With HSE06 hybrid DFT, we obtain for RTP (RbTiO(PO4)) a theoretical minimum direct band gap of 4.92 eV. Experiment gives it an optical gap of 3.44 eV (along a, polarized transmission).
With HSE06 hybrid DFT, we obtain for tetragonal Bi2 Ca2 O1 Ra2 [I4/mmm, tetragonal] a theoretical minimum direct band gap of 0.93 eV, a theoretical fundamental gap including spin–orbit effects of 0.27 eV and a theoretical direct band gap with SOC of 0.27 eV.
Calculations on Cs2NaWCl6 [Fm-3m] with HSE06 hybrid DFT yield a theoretical minimum direct band gap of 3.32 eV.
With HSE06 hybrid DFT, we obtain for monoclinic Be1 Cu2 S2 Se2 Si1 [Pc, monoclinic] a theoretical minimum direct band gap of 2.97 eV, a ρ of 4.37 g cm⁻³ and a formation energy ΔEcp relative to the most competing phases of 9 meV/atom.
Calculations on In2BP3O12 [P63/m] with rev-vdW-DF2 yield a theoretical minimum direct band gap of 3.96 eV.
With r²SCAN+U, we obtain for monoclinic NiMoO4·H2O [C2/c, monoclinic] a theoretical minimum direct band gap of 3.40 eV.
With HSE06 hybrid DFT, we obtain for orthorhombic Ce1 Rh1 Si1 [Pnma, orthorhombic] a theoretical minimum direct band gap of 0.36 eV.
Calculations on tetragonal Al1 Nb1 O4 [I41md, tetragonal] with HSE06 hybrid DFT yield a theoretical minimum direct band gap of 3.67 eV and a theoretical fundamental gap including spin–orbit effects of 3.66 eV.
With HSE06 hybrid DFT, we obtain for monoclinic Ac1 Ca1 Li1 Se3 [P21/m, monoclinic] a theoretical minimum direct band gap of 2.35 eV, a theoretical fundamental gap including spin–orbit effects of 2.24 eV and a theoretical direct band gap with SOC of 2.24 eV.
Calculations on rhombohedral H6 Hf1 Li2 O6 [R-3, rhombohedral] with HSE06 hybrid DFT yield a theoretical minimum direct band gap of 7.28 eV, a theoretical fundamental gap including spin–orbit effects of 7.25 eV and a theoretical direct band gap with SOC of 7.25 eV.
Calculations on triclinic F16 H4 Sb2 Zn1 [P-1, triclinic] with HSE06 hybrid DFT yield a theoretical minimum direct band gap of 7.21 eV, a theoretical fundamental gap including spin–orbit effects of 7.17 eV and a theoretical direct band gap with SOC of 7.21 eV.
Calculations on orthorhombic Cs1 Li1 S3 Ti1 [Cmcm, orthorhombic] with HSE06 hybrid DFT yield a theoretical minimum direct band gap of 2.20 eV and a theoretical fundamental gap including spin–orbit effects of 2.12 eV.
With HSE06 hybrid DFT, we obtain for NH4Be(NH3)F3·NH3 [P212121] a theoretical minimum direct band gap of 6.96 eV and a theoretical fundamental gap including spin–orbit effects of 6.96 eV.
With HSE06 hybrid DFT, we obtain for Fr2NaRh3F12 [R-3m] a theoretical minimum direct band gap of 3.33 eV, a theoretical fundamental gap including spin–orbit effects of 3.17 eV and a theoretical direct band gap with SOC of 3.17 eV.
Calculations on monoclinic O6 Pd2 Ti1 [P2/m, monoclinic] with r²SCANh yield a theoretical minimum direct band gap of 1.07 eV, a theoretical fundamental gap including spin–orbit effects of 0.98 eV, a ρ of 6.37 g cm⁻³ and a formation energy ΔEcp relative to the most competing phases of 38 meV/atom.
With r²SCAN+U+rVV10, we obtain for TlMoH2Cl8 [P-1] a theoretical minimum direct band gap of 0.96 eV and a theoretical fundamental gap including spin–orbit effects of 0.76 eV.
With HSE06 hybrid DFT, we obtain for tetragonal CeCmV2O8 [I-4m2, tetragonal] a theoretical minimum direct band gap of 1.86 eV.
Calculations on monoclinic Ag1 H3 K1 Rb1 [P21/m, monoclinic] with HSE06 hybrid DFT yield a theoretical minimum direct band gap of 3.33 eV and a theoretical fundamental gap including spin–orbit effects of 3.22 eV.
Calculations on monoclinic C6H8N4O6S2 [C2/c, monoclinic] with r²SCAN+rVV10 yield a theoretical minimum direct band gap of 3.98 eV.
Calculations on Ca12Fe8Zr7TiSi4O48 [P-1] with r²SCAN+U yield a theoretical minimum direct band gap of 3.14 eV and a theoretical fundamental gap including spin–orbit effects of 3.13 eV.
Calculations on triclinic C12H8AgF6N6P [P-1, triclinic] with HSE06 hybrid DFT yield a theoretical minimum direct band gap of 1.62 eV and a theoretical fundamental gap including spin–orbit effects of 1.59 eV.
Calculations on cubic S2 Si1 [I213, cubic] with HSE06 hybrid DFT yield a theoretical minimum direct band gap of 4.17 eV.
Calculations on monoclinic C2H8NO2P [P21/c, monoclinic] with HSE06 hybrid DFT yield a theoretical minimum direct band gap of 7.13 eV and a theoretical fundamental gap including spin–orbit effects of 6.74 eV.
Calculations on triclinic Ag2 B4 O7 [P-1, triclinic] with HSE06 hybrid DFT yield a theoretical minimum direct band gap of 3.98 eV and a theoretical fundamental gap including spin–orbit effects of 3.94 eV.
Calculations on pyrite-type SnO2 [Pa-3, cubic] with HSE06 hybrid DFT yield a theoretical minimum direct band gap of 2.76 eV. Measurements on SnO2 (P42/mnm) find a band gap of 3.54 eV.
Calculations on LiGd2RuO6 [P21/c] with HSE06 hybrid DFT yield a theoretical minimum direct band gap of 2.66 eV.
Calculations on monoclinic Ag1 Ca2 O6 Pu1 [C2/m, monoclinic] with r2SCAN meta-GGA yield a theoretical minimum direct band gap of 0.75 eV and a theoretical fundamental gap including spin–orbit effects of 0.52 eV.
With r2SCAN meta-GGA, we obtain for RaIrF6 [R-3m] a theoretical minimum direct band gap of 0.53 eV.
Calculations on tetragonal Al1 Ir1 O4 [I41md, tetragonal] with HSE06 hybrid DFT yield a theoretical minimum direct band gap of 1.16 eV.
Calculations on monoclinic Ag2 Hg1 S2 Sn1 Te2 [C2, monoclinic] with HSE06 hybrid DFT yield a theoretical minimum direct band gap of 0.65 eV, a theoretical fundamental gap including spin–orbit effects of 0.55 eV and a theoretical direct band gap with SOC of 0.56 eV.
Calculations on triclinic Ga2 Ge1 Ra1 Se6 [P1, triclinic] with r²SCAN+rVV10 yield a theoretical minimum direct band gap of 2.32 eV and a theoretical fundamental gap including spin–orbit effects of 2.18 eV.
With HSE06 hybrid DFT, we obtain for monoclinic C18H17N3S2 [P21, monoclinic] a theoretical minimum direct band gap of 3.16 eV and a theoretical fundamental gap including spin–orbit effects of 3.14 eV.